First-principles data

At the DFT (LDA) level, Heusler MnCo$_2$Si [Fm$\bar{3}$m] (-0.5% (001) biaxial strain) shows a net spin moment of 1.25 μ_B/atom. Measurements on unstrained MnCo2Si (L2_1 full Heusler, Fm-3m) find a saturation moment per atom of 1.275 μB.
At the r²SCAN+U level, tetragonal CaAgCu$_2$F$_8$ [I$\bar{4}$] shows a net spin moment of 0.08 μ_B/atom.
At the DFT-r2SCAN level, monoclinic Sc$_3$NpS$_6$ [P2$_1$/m] shows a net spin moment of 0.40 μ_B/atom.
According to DFT-r2SCAN, rhombohedral Fe$_3$Rh$_4$Cu [R$\bar{3}$m] has a net spin moment of 1.71 μ_B/atom.
At the DFT-PBEsol level, rhombohedral CsReCl$_6$ [R$\bar{3}$] shows a net spin moment of 0.25 μ_B/atom.
At the DFT-r2SCAN level, orthorhombic LaIr$_2$B$_2$ [Fddd] shows a net spin moment of 0.00 μ_B/atom.
According to DFT-r2SCAN, orthorhombic Mn$_6$FeRu [Cmmm] has a net spin moment of 1.20 μ_B/atom.
According to DFT-r2SCAN, tetragonal MnFe$_3$Rh$_{12}$ [P4/mmm] has a net spin moment of 0.57 μ_B/atom.
According to r²SCAN+rVV10, monoclinic MnAsS$_4$ [C2/m] has a net spin moment of 0.38 μ_B/atom.
According to r²SCAN+U, rhombohedral Mg$_2$FePtO$_6$ [R3] has a net spin moment of 0.40 μ_B/atom.
According to r²SCAN+U, orthorhombic LiYVO$_4$ [Pmc2$_1$] has a net spin moment of 0.00 μ_B/atom.
According to r²SCAN+rVV10, tetragonal GeWTe$_3$ [P4/nmm] has a net spin moment of 0.00 μ_B/atom.
At the DFT-r2SCAN level, tetragonal FeSnRuO$_6$ [P4$_2$nm] shows a net spin moment of 0.22 μ_B/atom.
According to DFT-r2SCAN, tetragonal ZnMnGa$_4$S$_8$ [P$\bar{4}$] has a net spin moment of 0.00 μ_B/atom.
According to DFT-r2SCAN, WCrNi6 [Pmm2] (+2% uniaxial strain along [010], other dimensions held) has a net spin moment of 0.00 μ_B/atom.
At the r²SCAN+U level, orthorhombic TmFeO$_3$ [Pnma] (remark: 4f moments left out) shows a net spin moment of 0.00 μ_B/atom.